Calculated properties

According to r2SCAN+D3(BJ), triclinic Sn2SSe3 (#2) has a calculated direct gap Eg,dir of 0.832 eV.

At the DFT-r2SCAN level, orthorhombic TiBiCuS4 (#74) (using the CuBiHfS4 cell parameters) (remark: doubtful: the gap is so narrow that the bands may be crossed or inverted) shows a calculated direct gap Eg,dir of 0.200 eV.

According to HSE12, monoclinic In2Ag2SeS3 (#5) has a calculated direct gap Eg,dir of 1.732 eV.

According to DFT-HSE06, rhombohedral calcium stannate (CaSnO3) (#148) has a calculated direct gap Eg,dir of 5.112 eV.

At the Hartree-Fock level, orthorhombic AlScY2N4 (#47) shows a calculated direct gap Eg,dir of 8.655 eV.

According to optB88-vdW, monoclinic Sc2B2O4SeS (#8) (using the Y2B2O4SeS cell parameters) has a calculated direct gap Eg,dir of 1.994 eV.

Experiment gives bulk PbHfO3 (perovskite, Pbam) a band gap of 3.4 eV (optical measurement). At the DFT-r2SCAN level, the (010) surface of monoclinic lead hafnate (PbHfO3) (#11) (5.1 Å slab) shows a calculated direct gap Eg,dir of 3.639 eV.

At the DFT-HSE06 level, ZnN4H8Cl2 (C2/m) shows a calculated direct gap Eg,dir of 6.433 eV and a median energy of optical transitions of 11.88 eV.

Experiment gives unstrained ZnTe (F-43m) a band gap of 2.3 eV (300 K). According to evGW0@r2SCAN, cubic zinc telluride (ZnTe) (#216) (shear strain of +3% between the [110] and [001] directions) has a calculated direct gap Eg,dir of 2.438 eV.

As measured, unstrained MgTiO3 (geikielite, R-3) has a band gap of 3.7 eV. According to DD-r2SCANH, LiNbO3-type magnesium titanate (#161) (+2% axial strain in the [11-20] direction) has a calculated direct gap Eg,dir of 5.994 eV.

At the optB88-vdW level, Na2HOCl (P4mm) shows a calculated direct gap Eg,dir of 3.863 eV.

At the r2SCAN0 level, rhombohedral AlIn3PAs3 (#160) shows a calculated direct gap Eg,dir of 2.041 eV.

According to DFT-HSE06, rhombohedral Al2PAs (#160) (using the Ga2PAs cell parameters) has a calculated direct gap Eg,dir of 3.005 eV.

As measured, unstrained Ag2Mo2O7 (P-1) has a smallest direct gap of 2.71 eV (diffuse reflectance). At the DFT-HSE06 level, triclinic silver dimolybdate ((100) biaxial strain, ε = -1%) shows a calculated direct gap Eg,dir of 3.460 eV, an E_strain of 0.365 meV/atom and a half-trace of the in-plane stress tensor (compression negative) of -0.473 GPa.

According to DSH, NaBaAgTiS4 (I-4) has a calculated direct gap Eg,dir of 2.488 eV.

According to DFT-PBEsol, Cd2InSbO6 (R3) (on the lattice of Mg2InSbO6) has a calculated direct gap Eg,dir of 1.418 eV.

Experiment gives BP (F-43m) a smallest direct gap of 4.25 eV (film, photo- and electroreflectance). At the DFT-HSE06 level, wurtzite BP (P63mc) (-0.8% uniaxial strain along [11-20]) shows a calculated direct gap Eg,dir of 3.578 eV.

At the PBE0 level, rhombohedral Al2In3PSb4 (#160) ((0001) biaxial strain, ε = +1%) shows a calculated direct gap Eg,dir of 0.918 eV.

Experimentally, unstrained LuVO4 (I41/amd) has a band gap of 3.87 eV (luminescence excitation spectra). According to DFT-HSE06, zircon-type lutetium orthovanadate (#141) ((001) plane strained biaxially by +2.4%, remaining dimensions unchanged) has a calculated direct gap Eg,dir of 4.589 eV, an E_strain of 12.97 meV/atom and a half-trace of the in-plane stress tensor (compression negative) of 6.244 GPa.

At the HSE06+D3 level, SiSe2 (P-3m1) shows a calculated direct gap Eg,dir of 1.902 eV and a hole effective mass mh* harmonically averaged over directions of 0.349 m₀.

At the DFT-HSE06 level, orthorhombic Al2GaScN4 (#65) (at p = 12 GPa) shows a calculated direct gap Eg,dir of 3.594 eV.

At the PBE0 level, monoclinic NbTaLa2O8 (#5) ((100) biaxial strain, ε = -1.6%) shows a calculated direct gap Eg,dir of 6.285 eV.

According to DFT-PBEsol, KLaSn2O6 (P4/mmm) (+1.2% uniaxial strain along [100]) has a calculated direct gap Eg,dir of 1.940 eV.

At the DFT-r2SCAN level, hexagonal InB2N3 (#176) shows a calculated direct gap Eg,dir of 2.524 eV.

According to HSE06@PBE, hexagonal SrNaCO3F (#187) has a calculated direct gap Eg,dir of 5.324 eV.

At the TASK level, monoclinic Bi4Sc2Ba3 (#12) shows a calculated direct gap Eg,dir of 1.121 eV.

At the DFT-HSE06 level, hexagonal CdHOBr (#186) ((0001) biaxial strain, ε = +1.5%) shows a calculated direct gap Eg,dir of 2.909 eV.

According to r2SCAN+SOC, orthorhombic Lu3LaO6 (#31) has a calculated direct gap Eg,dir of 2.911 eV.

At the DFT-HSE06 level, tetragonal lead titanate (-0.75% axial strain in the [110] direction) shows a calculated direct gap Eg,dir of 3.978 eV.

At the rev-vdW-DF2 level, orthorhombic ZnCu2SiS2Se2 (#42) (at p = 2 GPa) shows a calculated direct gap Eg,dir of 0.801 eV.

At the B3PW91 level, CsAlTe2 (I4/mcm) shows a calculated direct gap Eg,dir of 3.372 eV.

At the TASK level, tetragonal Ga4CO4 (#82) (+1.5% axial strain in the [110] direction) shows a calculated direct gap Eg,dir of 3.550 eV.